The first ionization energy of indium is 5.79 eV. What is the first ionization energy of cobalt? It is 7.88 eV. The measured first ionization energy of nickel is 7.64 eV. Potassium has a first ionization energy of 4.34 eV. Plutonium's first ionization energy is 6.03 eV. Titanium's first ionization energy is 6.83 eV.